{"formula": "AlNaSi2S6", "sg": "Cc, No. 9", "case": "temperature: 300", "xc": "Boltzmann equation in r2SCAN", "directionally averaged lattice contribution to the thermal conductivity at room temperature (DFT, r2SCAN) [W m⁻¹ K⁻¹]": 1.19, "worst-direction phonon thermal conductivity k_ph at room temperature (Boltzmann transport, r2SCAN) [W m⁻¹ K⁻¹]": 0.82, "ratio of κ_L in the most conductive direction to that in the least conductive at room temperature (Boltzmann transport, r²SCAN)": 1.87, "average phonon linewidth-to-frequency ratio at room temperature from the Boltzmann transport equation with r2SCAN [%]": 3.2, "coherence fraction κ_C/(κ_P + κ_C) at room temperature from r2SCAN BTE calculations [%]": 23}
{"formula": "SnNa", "sg": "R-3, No. 148", "observed": "SnNa (I41/acd): formation enthalpy -12 kcal/mol (298 K)", "xc": "DFT-r2SCAN", "formation energy from the elements [eV atom⁻¹]": -0.24}
{"formula": "MoWO6", "sg": "P4mm, No. 99", "xc": "PET-OMAD-S (machine-learned potential)", "atomic volume [Å3/atom]": 13.9}
{"formula": "CaGaGeH", "sg": "P3m1", "xc": "DFT-PBEsol", "G_VRH [GPa]": 43.15, "polycrystalline Young's modulus (Hill) [GPa]": 103.1, "c11 [GPa]": 151.2, "c12 [GPa]": 42.02, "c13 [GPa]": 22.61}
{"formula": "Fe2NiS6", "sg": "Pnnm, No. 58", "xc": "r2SCAN+rVV10", "D_calc [g/cm^3]": 4.78, "E_coh [eV atom⁻¹]": 4.19}
{"formula": "Cu2CaTeBr2", "sg": "P21/c, No. 14", "xc": "HSE06 with spin-orbit coupling", "computed band gap [eV]": 0.44}
{"formula": "Ga2Y", "sg": "P6/mmm, No. 191", "observed": "volume 21.10 Å³/atom (diffraction)", "xc": "DFT-PBEsol", "atomic volume [Å3/atom]": 20.2}
{"formula": "Ir7Mg", "sg": "Fm-3m, No. 225", "xc": "r2SCAN, from the optical spectrum", "conduction-electron plasma energy [eV]": 7.49}